Calculated properties

With GAM, we obtain for N$_{\mathrm{O}}$ (site 1 of 2) in ZnSrO$_2$ [No. 33] (1-in-16 replacement) (remark: doubtful: it includes the strain energy of another functional's geometry) a substitution energy of 5.89 eV. With r²SCAN+U, we obtain for beta-MnO2 [P42/mnm] an in-plane (ab) hole effective mass of 2.1 mₑ and a hole effective mass along c of 2.1 mₑ. With PBEsol, we obtain for Hg$_2$PbS$_3$ [No. 156] (using the PbCd$_2$S$_3$ cell parameters) a m$_e$* of 0.15 mₑ. Calculations on C$_4$H$_5$FO$_2$ [No. 14] with HSE06 yield a computed minimum direct band gap of 4.67 eV and a computed energy gap including spin-orbit interaction of 4.67 eV. Calculations on MoKO$_2$F$_3$ [No. 74] with r²SCAN yield an occupation n_2p per F atom of 5.6 and an occupied F 2p band center relative to the valence band maximum of -3.00 eV. With PET-OMat-S (machine-learned potential), we obtain for B2 CoTi (+2.25% shear deformation between [001] and [110]) a lowest ω$_{opt}$(Γ) (< 0 if imaginary) of 212.3 1/cm. Calculations on PtPd3Mn4 [I4/mmm] (-2.4% uniaxial strain along [100]) with PBEsol yield a magnetization M of 0.00 Bohr magnetons per atom. With r²SCAN+rVV10 with HSE06 band edges, we obtain for tetragonal InGaP$_2$(112) [zincblende (110)] on a tetragonal InGaAs$_2$(112) [zincblende (110)] substrate, fit 2 (remark: not checked against measurements) a valence-band offset (InGaP$_2$ minus InGaAs$_2$) of -0.51 eV and a conduction-band offset (InGaP$_2$ minus InGaAs$_2$) of 0.71 eV. Calculations on PbMg4SeTe4 [I4/mmm] (at 6 GPa) with HSE06 yield a computed E$_g$ (direct) of 1.297 eV. With PBEsol, we obtain for Cs2PdTe2 [Pbam] (remark: doubtful: it relaxed to a cell whose proportions differ from the given one's by over 8%) a computed width of the largest electronic gap close to E$_F$ of 1.013 eV and a computed energy gap between occupied and unoccupied states of 1.013 eV. With HSE06, we obtain for Pb$_2$Li$_2$S$_3$ [No. 12] a lowest ω$_{opt}$(Γ) (< 0 if imaginary) of 42.33 1/cm. With HSE06 with spin–orbit coupling, we obtain for holes in InAlP2 [I-42d] a thermoelectric power (TEP) at 600 K with doping of 1e+18 per cubic centimetre of 658 μV/K, a thermoelectric power (TEP) at 600 K with doping of 1e+19 per cubic centimetre of 460 μV/K, a thermoelectric power (TEP) at 600 K with doping of 1e+20 per cubic centimetre of 269 μV/K and a thermoelectric power (TEP) at 600 K with doping of 1e+21 per cubic centimetre of 106 μV/K. Calculations on Sb replacing As or P at the interface of In$_{0.5}$Ga$_{0.5}$P grown on GaAs(001) (1.56×10¹⁴/cm²) with HSE06 yield an E(solute at interface) − E(solute in bulk GaAs) of 0.00 eV, an E(solute at interface) − E(solute in bulk In$_{0.5}$Ga$_{0.5}$P) of -0.13 eV, an impurity transfer energy from bulk GaAs to bulk In$_{0.5}$Ga$_{0.5}$P of 0.13 eV and a shift in band alignment of In$_{0.5}$Ga$_{0.5}$P with respect to GaAs of 0.00 eV. With r²SCAN, we obtain for Cu2Al [Cmcm] an occupation n_3d per Cu atom of 9.7, a Cu 3d-band center vs. E$_F$ (occupied states) of -3.66 eV, an occupation n_3p per Al atom of 2.7 and an Al 3p-band center vs. E$_F$ (occupied states) of -4.25 eV. With rSCAN, we obtain for the (001) surface of KHgSe [C2/m] (21.7 Å film) a CBM depth below vacuum of 2.47 eV. With r²SCAN+rVV10 shifted to the HSE06 gap, we obtain for Y$_2$SiCl$_2$ [No. 166] a n(0) of 3.64, an optical permittivity ε$_{opt}$ of 13.2, a long-wavelength birefringence of 1.402, a birefringence value (Δn) at λ = 589 nm of 1.830 and a direct-transition absorption onset at α = 1 × 10⁴ cm⁻¹ of 0.86 eV. Calculations on Ga$_8$Ir$_3$La$_3$ [No. 71] with r²SCAN yield a 5d-projected local density of states at the Fermi level per eV per lanthanum atom of 0.59, a 4f-projected local density of states at the Fermi level per eV per lanthanum atom of 0.074, a 5d-projected local density of states at the Fermi level per eV per iridium atom of 0.70, a 4s-projected local density of states at the Fermi level per eV per gallium atom of 0.025 and a 4p-projected local density of states at the Fermi level per eV per gallium atom of 0.37. Calculations on Pa$_2$CeRb$_3$Te$_6$ [No. 12] with r²SCAN+rVV10 yield an occupation n_4p per Rb atom of 6.0, a Rb 4p-band center vs. E$_F$ (occupied states) of -12.68 eV, an occupation n_5d per Ce atom of 1.8, an occupation n_4f per Ce atom of 1.3, a Ce 4f-band center vs. E$_F$ (occupied states) of -0.67 eV and an occupation n_6d per Pa atom of 2.4. Calculations on AgB$_{12}$H$_{12}$ [No. 2] with r²SCAN+rVV10 yield a m$_e$* of 2.40 mₑ. With r²SCAN+U+rVV10, we obtain for Ti$_2$KCsBr$_8$ [No. 2] a volume of 36.3 Å³ per atom. With AM05, we obtain for Th$_3$N$_4$ [No. 166] a cell parameter a of 3.854 angstrom and a c-axis lattice parameter of 26.963 angstrom. Experiment gives it a = 3.873, c = 27.384 Å (diffraction). Calculations on Ni$_2$YB$_2$C [No. 139] with r²SCAN yield a 4d-projected local density of states at the Fermi level per eV per yttrium atom of 0.57, a 3d-projected local density of states at the Fermi level per eV per nickel atom of 0.82, a 2p-projected local density of states at the Fermi level per eV per boron atom of 0.26 and a 2p-projected local density of states at the Fermi level per eV per carbon atom of 0.10. With r²SCAN+rVV10, we obtain for InSbSe [Cm] (at 300 K) a v$_{median}$ of heat carriers along the axis of smallest κ of 1.1 km s⁻¹ and a median heat-carrier lifetime in the least thermally conductive direction of 38 ps. Calculations on Sc$_5$NSe$_4$ [No. 87] with r²SCAN yield a volume of 18.8 Å³ per atom. Calculations on Rh$_{12}$La$_2$Si$_7$ [No. 174] with r²SCAN yield a mean Bader charge on lanthanum atoms of 1.58 e, a mean Bader charge on rhodium atoms of -0.71 e and a mean Bader charge on silicon atoms of 0.77 e. With PBEsol, we obtain for IrKS$_2$ [No. 160] a lowest ω$_{opt}$(Γ) (< 0 if imaginary) of 104.7 1/cm, a relative permittivity ε$_r$ (electronic contribution, averaged over directions) of 8.951 and a polarization-averaged long-wavelength refractive index of 2.992. Calculations on Sr [No. 225] with r²SCAN yield an energy above the convex hull of 0.0 meV per atom, an E$_{coh}$ of 1.80 eV per atom and a density of 2.54 g/cm3. Measurements on Sr (Fm-3m) find a cohesive energy of 39 kcal/mol, or 1.69 eV per atom (0 K, sublimation energy) and a density of 2600 kg/m³ (α, fcc, 293 K). With r²SCAN, we obtain for Co$_{6.2}$Fe$_{18.8}$Ga$_{75}$ glass (remark: a learned potential made the glass) a density of 7.08 g/cm3. Calculations on TiScCaBaO$_6$ [No. 216] with r²SCAN yield an average DOS within approximately ±0.2 eV of the Fermi level of 0.580 states/eV per atom. With r²SCAN+rVV10, we obtain for SnY$_2$P [No. 166] a CIE 1976 lightness of 70, a CIE a* of 7, a CIELAB b* of -1 and a C* of 7. Calculations on Sn$_4$Ga$_2$Ba$_3$ [No. 12] with r²SCAN yield a CIE 1976 lightness of 77, a CIE a* of 0.00, a CIELAB b* of -3 and a C* of 3. Calculations on Co$_5$TiMg$_2$B$_2$ [No. 127] with r²SCAN yield a position of the reflectivity dip of 420 nm and a dip reflectivity R$_{dip}$ of 45 %.